With r2SCAN+rVV10, we obtain for TaSe3 (No. 11) a mean atomic volume of 21 Å³/atom.
Calculations on Ir3Ge2Te (P21/c) with LDA yield a mean atomic volume of 17 Å³/atom.
With r2SCAN, we obtain for NiC4N6 (No. 136) a mean atomic volume of 15 Å³/atom.
Calculations on Mg2InGa2 (P4/mbm) with r2SCAN yield a mean atomic volume of 20 Å³/atom.
Calculations on Ga2NiRh3 (No. 164) with PBEsol yield a mean atomic volume of 13 Å³/atom.
Calculations on Sn3Sc10As3 (No. 189) with r2SCAN yield a mean atomic volume of 21 Å³/atom.
Calculations on TaZrFeO6 (No. 102) with r2SCAN+U yield a mean atomic volume of 12 Å³/atom.
With r2SCAN, we obtain for SrAsH (No. 11) a mean atomic volume of 22 Å³/atom.
Calculations on Ba2K2SCl4 (No. 36) with r2SCAN yield a mean atomic volume of 34 Å³/atom.
With r2SCAN+rVV10, we obtain for C12H24B2F8GdNa5O21 (No. 155) a mean atomic volume of 10 Å³/atom.
With HSE06, we obtain for In5Sb3As2 (C2) a mean atomic volume of 32 Å³/atom.
With r2SCAN, we obtain for Y2LiSi2 (No. 127) a mean atomic volume of 22 Å³/atom.
With r2SCAN, we obtain for TiMn2Li3Se6 (No. 12) a mean atomic volume of 19 Å³/atom.
With HSE06, we obtain for SnAu (No. 11) a mean atomic volume of 22 Å³/atom. Experiment gives SnAu (P63/mmc) a volume of 22.35 Å³/atom (diffraction).
With r2SCAN, we obtain for MoAs (No. 187) a mean atomic volume of 16 Å³/atom.
With revPBE, we obtain for pyrite-type MnTe2 a mean atomic volume of 28 Å³/atom. When it is measured, the volume is 27.89 Å³/atom (diffraction).
Calculations on chalcopyrite GaInSb2 with r2SCAN+SOC yield a mean atomic volume of 32 Å³/atom.
Calculations on V2TiHfN4 (No. 25) with PBEsol yield a mean atomic volume of 9 Å³/atom.
Calculations on Bi2RhSc6 (No. 189) with r2SCAN yield a mean atomic volume of 23 Å³/atom.
Calculations on Sc4RhPt2Ag (R-3m) with r2SCAN yield a mean atomic volume of 18 Å³/atom.
With r2SCAN, we obtain for AlAg2TlF6 (No. 148) a mean atomic volume of 15 Å³/atom.
Calculations on Rh3Ru (No. 139) with LDA yield a mean atomic volume of 13 Å³/atom.
With r2SCAN, we obtain for Ga3AuCa4 (No. 25) a mean atomic volume of 26 Å³/atom.
With PBE0, we obtain for wolframite-type MoMgO4 (No. 13) a mean atomic volume of 11 Å³/atom. As measured, MoMgO4 (C2/m) has a volume of 13.23 Å³/atom (293 K, diffraction).